Cr3Si-type V3Pt, -0.75% axial strain in the [110] direction by DFT (PBEsol) → V/N 13 Å3/atom; vs experiment: unstrained V3Pt (Pm-3n): volume 13.89 Å³/atom (diffraction)
F (space group R-3m), at 8 GPa by rVV10 (remark: doubtful: two programs disagree under rVV10) → direction-averaged hole mass mh (harmonic mean) 2.220 m_0